formula & symmetry & system & theory & remark & result & experiment \\
\hline
Ga3P2As & I-4m2 & - & PBE & - & volume per atom 22.2 Å^3/atom & - \\
indium(I) tetrafluoroborate & I4_1/a & - & PBE & - & heat of formation -2.55 eV/atom & - \\
Cr3PtAsP & Pmc2_1 & - & PBE & - & largest on-site spin moment 2.480 μB & - \\
LiY2MgRh8 & P-4m2 & - & r2SCAN & - & heat of formation -0.51 eV/atom & - \\
U2B2C & R-3m & - & r2SCAN & the magnetic order is undecided & total magnetic moment per atom 0.00 μ_B/atom & - \\
antifluorite magnesium stannide & Fm-3m & - & LDA & - & volume per atom 25.0 Å^3/atom & volume = 25.80 Å³/atom (diffraction) \\
PuPdB2 & Pnma & - & PBE & - & total magnetic moment per atom 1.40 μ_B/atom & - \\
InAlWO6 & P42nm & - & HSE06 & - & volume per atom 10.8 Å^3/atom & - \\
WMoC & P3m1 & lattice parameters set to HfMoC values & PBEsol & - & lowest zone-center optical phonon frequency (negative if imaginary) 137.0 1/cm; basal-plane resistivity due to electron-phonon scattering at 300 K 24.42 micro-ohm cm; phonon-induced electrical resistivity in the c direction at 300 K 16.90 micro-ohm cm; electron-phonon coupling strength λ 0.651; electron mean free path at 300 K 3.960 nm & - \\
Hf3Zr2FeSb3 & P-62m & - & r2SCAN+rVV10 & - & heat of formation -0.59 eV/atom & - \\
tin nitride & P31c & - & PET-MAD-S 1.6 (machine-learned potential) & - & lowest zone-center optical phonon frequency (negative if imaginary) 66.38 1/cm & - \\
phosphorus trichloride & P6_3 & - & r2SCAN+D4 & - & volumetric mass density 1.91 g/cm3; ΔE vs. competing phases 11 meV per atom & - \\
GaBPSb & P3m1 & - & LDA & - & directional harmonic mean hole mass ⟨1/m_h*⟩⁻¹ 0.237 mₑ & - \\
barium nickel vanadate & R-3 & - & r2SCAN+rVV10 & - & heat of formation -2.42 eV/atom & - \\
HfTi2Ir2B2 & Cmmm & - & r2SCAN & - & total magnetic moment per atom 0.00 μ_B/atom & - \\
B3 zinc oxide & - & (001) in-plane biaxial strain of +0.75% & SCAN & - & strain energy per atom 0.655 meV per atom; avg. in-plane stress (+ = tension) 1.213 GPa & - \\
aluminum nitride & - & (10-10) in-plane biaxial strain of -1.6% & PBE & - & ε_s 8.6 & unstrained AlN (hexagonal, P63mc): static permittivity = 9.1 \\
Ag2HgSI2 & Cmc2_1 & - & HSE06 & - & calculated lowest direct bandgap 2.40 eV & - \\
SbO & Pm-3m & - & PBEsol & - & D(E) averaged from about 0.2 eV below to about 0.2 eV above E_F 0.231 states/eV per atom & - \\
Ag2AlBS4 & Pc & - & r2SCAN & - & volumetric mass density 4.23 g/cm3; ΔE vs. competing phases 33 meV per atom; atomisation energy per atom 4.03 eV/atom & - \\
TiAgAl2 & I-4m2 & - & SevenNet-0 (machine-learned potential) & - & lowest zone-center optical phonon frequency (negative if imaginary) 111.5 1/cm & - \\
zinc-blende GaAs & F-43m & at 4 GPa & bond-order (force field) & - & volume per atom 21.6 Å^3/atom & GaAs (F-43m) at ambient pressure: volume = 22.59 Å³/atom (diffraction) \\
tetragonal thallium monoselenide & - & - & r2SCAN+rVV10 & - & volumetric mass density 8.32 g/cm3; atomisation energy per atom 2.90 eV/atom & density = 8.2 g/cm³ (tetragonal) \\
gallium nitride & - & (11-20) in-plane biaxial strain of +1.6% & PBEsol & without LO-TO splitting & highest Γ-point phonon frequency 656 1/cm & unstrained GaN (P63mc): highest zone-centre phonon = 692 cm⁻¹ (300 K, inelastic x-ray scattering) \\